First-principles data

formula, symmetry, system, functional, remark, result, experiment
Mo5P4, I4/m, -, r2SCAN, -, E_above_hull 56 meV per atom; crystal binding energy relative to isolated atoms 5.21 eV/atom; total density of states (TDOS) at EF 0.36 per eV per atom; bare electronic specific heat coefficient γ 7.56 mJ/(mol K²); crystal density 7.13 g cm⁻³, -
NiRhZnGe, #119, -, r2SCAN, -, E_above_hull 93 meV per atom; crystal binding energy relative to isolated atoms 4.19 eV/atom; total density of states (TDOS) at EF 0.35 per eV per atom; bare electronic specific heat coefficient γ 3.32 mJ/(mol K²); crystal density 9.74 g cm⁻³, -
CmRhIr, #74, -, r2SCAN, -, E_above_hull 0.0 meV per atom; crystal binding energy relative to isolated atoms 6.19 eV/atom; total density of states (TDOS) at EF 0.49 per eV per atom; bare electronic specific heat coefficient γ 1.38 ×10⁻⁴ k_B/K per atom; crystal density 16.62 g cm⁻³; total magnetic moment 6.97 μB per formula unit, -
Ca₃Rh₂P₂, #57, -, r2SCAN, -, E_above_hull 0.0 meV per atom; crystal binding energy relative to isolated atoms 4.51 eV/atom; total density of states (TDOS) at EF 0.22 per eV per atom; bare electronic specific heat coefficient γ 3.57 mJ/(mol K²); crystal density 4.65 g cm⁻³, -
CaRu₂S₄O₂, #5, -, PBEsol+DMFT, -, Sommerfeld coefficient γ 12.870 mJ/(mol K²), -
Nb2GaAl3, R-3m, -, PBEsol+DMFT, -, Sommerfeld coefficient γ 8.766 mJ/(mol K²), -
C₃H₅LiO₂, #14, -, r²SCAN+rVV10, -, Cv (T = 50 K) 25 J/(mol K); Cv (T = 100 K) 52 J/(mol K); Cv (T = 200 K) 86 J/(mol K); Cv (T = 298 K) 112 J/(mol K); Cv (T = 600 K) 173 J/(mol K); Cv (T = 1000 K) 214 J/(mol K), -
UScPo₃, #63, -, r²SCAN+rVV10, -, crystal binding energy relative to isolated atoms 4.44 eV/atom; total density of states (TDOS) at EF 0.10 per eV per atom; bare electronic specific heat coefficient γ 1.15 mJ/(mol K²); crystal density 9.29 g cm⁻³; DFT+SOC formation energy -0.792 eV/atom, -
Ra₂Zr₆N₉, #162, -, "r²SCAN, harmonic, at constant volume", -, CV(298 K) from r2SCAN harmonic phonons 338 J/(mol K), -
Sr₄AgAu₂, #8, -, r2SCAN, -, E_above_hull 30 meV per atom; crystal binding energy relative to isolated atoms 2.96 eV/atom; total density of states (TDOS) at EF 0.65 per eV per atom; bare electronic specific heat coefficient γ 10.71 mJ/(mol K²); crystal density 5.91 g cm⁻³; DFT+SOC formation energy -0.550 eV/atom, -
Y₉Mg₅Ni₄, #123, -, r2SCAN, -, E_above_hull 1 meV per atom; crystal binding energy relative to isolated atoms 3.80 eV/atom; total density of states (TDOS) at EF 0.75 per eV per atom; bare electronic specific heat coefficient γ 32.0 mJ/(mol K²); crystal density 4.40 g cm⁻³, -
Sc₅Mg₄Cu, #123, -, r2SCAN, -, E_above_hull 17 meV per atom; crystal binding energy relative to isolated atoms 3.16 eV/atom; total density of states (TDOS) at EF 0.81 per eV per atom; bare electronic specific heat coefficient γ 19.1 mJ/(mol K²); crystal density 2.91 g cm⁻³, -
YNi₄B, #191, -, r2SCAN, -, E_above_hull 0.0 meV per atom; crystal binding energy relative to isolated atoms 5.28 eV/atom; total density of states (TDOS) at EF 0.38 per eV per atom; bare electronic specific heat coefficient γ 5.28 mJ/(mol K²); crystal density 7.62 g cm⁻³, "Sommerfeld coefficient = 14.1 mJ/(mol K²) (at a low temperature, from the heat capacity)"
Hf₂VTe₆, #12, -, r²SCAN+rVV10, -, E_above_hull 58 meV per atom; crystal binding energy relative to isolated atoms 4.48 eV/atom; total density of states (TDOS) at EF 0.29 per eV per atom; bare electronic specific heat coefficient γ 6.12 mJ/(mol K²); crystal density 7.24 g cm⁻³; DFT+SOC formation energy -0.781 eV/atom, -
Bi₂MnHfS₆, #12, -, "PET-OMat, harmonic, at constant volume, on a structure that the potential relaxed and DFT didn't", -, "constant-volume heat capacity CV at 298 K (MLIP, harmonic approximation) 234 J/(mol K)", -
V₃Rh₂Pt, #74, -, r2SCAN, -, E_above_hull 26 meV per atom; crystal binding energy relative to isolated atoms 5.59 eV/atom; total density of states (TDOS) at EF 0.79 per eV per atom; bare electronic specific heat coefficient γ 11.16 mJ/(mol K²); crystal density 11.17 g cm⁻³; DFT+SOC formation energy -0.494 eV/atom, -
NiCuAl, #44, -, PBEsol+DMFT, -, Sommerfeld coefficient γ 4.260 mJ/(mol K²), -
La₃ZnSn₂, #63, element: Zn, "PBEsol, harmonic", -, upper bound over lower bound of the lowest phononic bandgap from DFT-PBEsol (taken as 1 without a gap) 1; ZPE (PBEsol) 18.2 meV per atom; vibrational contribution to the entropy at T = 298 K from DFT-PBEsol 274.2 J/(mol K); average Zn vibrational frequency (PBEsol) 110 1/cm; PBEsol average force constant of zinc 51 N/m; PBEsol rms displacement of Zn along one axis at 0 K 0.052 Å, -
TaRh3Al2, P4/mmm, -, r2SCAN, -, E_above_hull 0.0 meV per atom; crystal binding energy relative to isolated atoms 6.22 eV/atom; total density of states (TDOS) at EF 0.29 per eV per atom; bare electronic specific heat coefficient γ 4.14 mJ/(mol K²); crystal density 10.76 g cm⁻³; DFT+SOC formation energy -0.969 eV/atom, -
Y₃BiS₆, #148, -, r²SCAN+rVV10, -, Cv (T = 50 K) 66 J/(mol K); Cv (T = 100 K) 146 J/(mol K); Cv (T = 200 K) 212 J/(mol K); Cv (T = 298 K) 231 J/(mol K); Cv (T = 600 K) 245 J/(mol K); Cv (T = 1000 K) 248 J/(mol K), -
La4Ge5Si2, P2/m, -, r2SCAN, -, E_above_hull 24 meV per atom; crystal binding energy relative to isolated atoms 4.83 eV/atom; total density of states (TDOS) at EF 0.40 per eV per atom; bare electronic specific heat coefficient γ 10.4 mJ/(mol K²); crystal density 6.17 g cm⁻³, -
TbRhIn, P-62m, -, r2SCAN, -, E_above_hull 6 meV per atom; total density of states (TDOS) at EF 0.60 per eV per atom; bare electronic specific heat coefficient γ 4.23 mJ/(mol K²); crystal density 9.87 g cm⁻³, -
Li₂HgI₄, #111, -, PET-OMAD-S (machine-learned potential), -, frequency of the lowest Γ-point optical mode (negative values denote imaginary frequencies) 30.26 1/cm; average linear thermal expansion coefficient at 300 K 43.62 10⁻⁶/K; thermodynamic Grüneisen parameter γth at 300 K 1.276; constant-pressure heat capacity (Cp) at 300 K 174.79 J/(mol K); S_298.15 346.15 J/(mol K), -
Sr₆UO₈, #225, -, r²SCAN+U, -, phonon entropy at 50 K 33 J/(mol K); phonon entropy at 100 K 118 J/(mol K); phonon entropy at 200 K 284 J/(mol K); phonon entropy at 298 K 408 J/(mol K); phonon entropy at 600 K 654 J/(mol K); phonon entropy at 1000 K 840 J/(mol K), -
amorphous (La₂O₃)₀.₆₉₅(HfO₂)₀.₃₀₅, -, -, r²SCAN+rVV10, a learned potential made the glass, phonon contribution to the entropy at 300 K 3.12 k_B per atom; ZPE 50.7 meV per atom, -
InSe, #58, -, r2SCAN, -, thermodynamic Grüneisen parameter γth at 300 K 0.222; constant-pressure heat capacity (Cp) at 300 K 48.14 J/(mol K); S_298.15 82.94 J/(mol K), "InSe (phase not stated): heat capacity = 49.75 J/(mol K) (298.15 K); InSe (rhombohedral, R3m): standard entropy = 81.6 J/(mol K) (298 K)"
Ti₃Fe₈Al, #156, -, r2SCAN, -, E_above_hull 22 meV per atom; crystal binding energy relative to isolated atoms 4.78 eV/atom; total density of states (TDOS) at EF 0.54 per eV per atom; bare electronic specific heat coefficient γ 15.4 mJ/(mol K²); crystal density 6.53 g cm⁻³, -
Hf₂ZrAu₆, #12, -, r2SCAN, -, E_above_hull 54 meV per atom; crystal binding energy relative to isolated atoms 4.88 eV/atom; total density of states (TDOS) at EF 0.52 per eV per atom; bare electronic specific heat coefficient γ 11.07 mJ/(mol K²); crystal density 16.05 g cm⁻³; DFT+SOC formation energy -0.589 eV/atom, -
CoAgCu₃, #160, -, PBEsol+DMFT, -, Sommerfeld coefficient γ 55.50 mJ/(mol K²), -
95HfO2·5GeO2 glass, -, -, r²SCAN+rVV10, a learned potential made the glass, phonon contribution to the entropy at 300 K 2.43 k_B per atom; ZPE 68.1 meV per atom, -
β-Ga2O3, C2/m, -, r2SCAN, -, Cv (T = 50 K) 9.5 J/(mol K); Cv (T = 100 K) 33.5 J/(mol K); Cv (T = 200 K) 70.0 J/(mol K); Cv (T = 298 K) 91.0 J/(mol K); Cv (T = 600 K) 114.0 J/(mol K); Cv (T = 1000 K) 120.5 J/(mol K), heat capacity = 91.84 J/(mol K) (298 K)
Ba2PtCuAl4, Amm2, -, r2SCAN, -, E_above_hull 7 meV per atom; crystal binding energy relative to isolated atoms 4.08 eV/atom; total density of states (TDOS) at EF 0.50 per eV per atom; bare electronic specific heat coefficient γ 9.44 mJ/(mol K²); crystal density 5.52 g cm⁻³; DFT+SOC formation energy -0.576 eV/atom, -